Calculated properties

When C<sub>10</sub>H<sub>8</sub>N<sub>4</sub>O<sub>14</sub>SYb<sub>2</sub> (space group C2/c, monoclinic) is calculated with r²SCAN+rVV10, the fully spin-polarised energy range at the top of the valence band is 0.02 eV and the CBM offset between the two spin channels is 2.93 eV.
When MgHgTe<sub>2</sub> (space group Pmn2<sub>1</sub>, orthorhombic) is calculated with DFT-PBEsol, the effective mass of electrons is 0.04 m₀.
We ran DFT-PBEsol on Ag<sub>2</sub>ScGe (space group P4/mmm, tetragonal) and found that its product of resistivity and electron mean free path in the ab plane is 12.20 10⁻¹⁶ Ω m², its ρλ along the c-axis is 8.708 10⁻¹⁶ Ω m², its ν<sub>VRH</sub> is 0.349, its polycrystalline P-wave velocity is 4.297 km/s, its polycrystalline shear wave velocity is 2.070 km/s and its Θ<sub>D</sub> (elastic) is 266.3 K.
We ran DFT (r2SCAN) on Li<sub>2</sub>VO<sub>2</sub>(PO<sub>4</sub>) (space group Pna2<sub>1</sub>, orthorhombic) and found that its mean Li Bader volume is 3.1 Å^3, its mean V Bader volume is 6.7 Å^3, its mean P Bader volume is 2.8 Å^3 and its mean O Bader volume is 14.3 Å^3.
When the (010) surface of Ti3Ir (space group Immm) (8.8 Å film) is calculated with r²SCAN+SOC, the electronic density of states near the Fermi level (within about 0.2 eV) is 1.209 states/eV per atom.
When Pd<sub>6</sub>ZnSb (space group P4/mmm, tetragonal) is calculated with DFT (r2SCAN), the bulk modulus K is 167 GPa.
When LaPd6Si4 (space group P-6m2) is calculated with DFT (r2SCAN), the λ is 0.37, the Σλ_ν/λ for the three lowest phonon branches (ν = 1–3) is 22 %, the SC transition temperature (Tc) is 0.14 K, the anisotropic superconducting transition temperature is 0.21 K, the Tc (McMillan) is 0.17 K and the Allen–Dynes T<sub>c</sub> is 0.18 K.
When Lu<sub>2</sub>CAt<sub>2</sub> (space group P-3m1, trigonal) (at 300 K) is calculated with r²SCAN+rVV10, the a-axis κ<sub>ph</sub> within one 100 nm crystallite is 3.4 W/m·K, the lattice contribution to the thermal conductivity along b within one grain of size 100 nm is 3.4 W/m·K and the lattice thermal conductivity κ<sub>L</sub> of an individual 100 nm crystallite along the c axis is 0.33 W/m·K.
When a-AgGeAsSe (atomic ratio Ag:Ge:As:Se = 22:19:29:30) is calculated with r²SCAN+rVV10 (remark: a learned potential made the glass), the specific mass is 5.81 g/cm^3.
We ran revPBE+D3 on Cs2Ba3(P2O7)2 (space group P212121) and found that its unit cell dimension a is 9.037 Å, its unit-cell parameter b is 9.748 Å and its c is 18.914 Å. When it is measured, a = 9.017, b = 9.606, c = 18.689 Å (296 K, diffraction, on the paper's own axes).
We ran hybrid DFT (HSE06) on InIrS<sub>3</sub> (space group R-3, rhombohedral) and found that its theoretical direct gap E<sub>g</sub>^dir is 1.93 eV.
We ran DFT (r2SCAN) on Bi<sub>25</sub>VO<sub>40</sub> (space group C2, monoclinic) and found that its CB effective mass m<sub>e</sub>* at 10° from the a* direction is 0.70 m₀, its effective mass of electrons at an angle of 10° to the crystallographic c axis is 0.73 m₀ and its effective electron mass in the b direction is 0.75 m₀.
We ran DFT (r2SCAN) on a (011) slab of SnMnAgS₄ (space group Imma, #74) (outermost layer Ag, subsurface 3 S, from the bulk band edges) and found that its CBM depth below vacuum is 6.04 eV.
When CaPdCd (space group Pnma) is calculated with DFT (r2SCAN), the volume per atom is 22.3 Å3/atom.
When CoAs (space group Pnma) is calculated with DFT (r2SCAN) (remark: without LO-TO splitting), the highest phonon wavenumber at q = 0 (without LO–TO splitting) is 303 cm⁻¹.
When Ta<sub>2</sub>N (space group P6<sub>3</sub>/mmc, hexagonal) is calculated with DFT (r2SCAN), the volumetric mass density is 15.53 g/cm^3, the cohesive energy E<sub>c</sub> is 7.69 eV/atom and the D(E<sub>F</sub>) is 0.492 per eV per atom. Experiment gives Ta2N (hexagonal, P63/mmc) a density of 15600 kg/m³.